Al (Fm-3m), -1% biaxial strain in the (110) plane by DFT (PBEsol) (remark: doubtful: the k-mesh, or the interpolation on it, may be too coarse) → cell volume per atom 16 Å3/atom; vs lab value: unstrained Al (Fm-3m): volume 16.60 Å³/atom (diffraction)
AlCs₂H₃ (P6₃mc) by r2SCAN meta-GGA → cell volume per atom 27 Å3/atom
LuO₄U (R-3m) by r2SCAN+rVV10 → heat of formation -3.8 eV atom⁻¹
BaNi₂Si (Pmmn) by DFT (PBEsol) → intrinsic resistivity at 300 K 20 uOhm cm
CuMn₃NaSe₄ (Pmn2₁) by r2SCAN meta-GGA → heat of formation -0.9 eV atom⁻¹
Au₂K₂S₄Sn (P-1) by r2SCAN+rVV10 with independent particles and HSE06's gap, where absorption reaches 1 per μm (remark: by direct transitions alone, 0.47 eV above the indirect gap) → optical absorption edge taken at α = 1 μm⁻¹ 3.14 eV
B2 BeNi by DFT (PBE) (remark: doubtful: the average over energy may be far from the value at the Fermi level itself, and can even change the other way) → DOS within ~0.4 eV of EF 0.396 states/eV per atom
Cu3Au-type Ag₃Au by PET-OMAD-S (machine-learned potential) → cell volume per atom 17 Å3/atom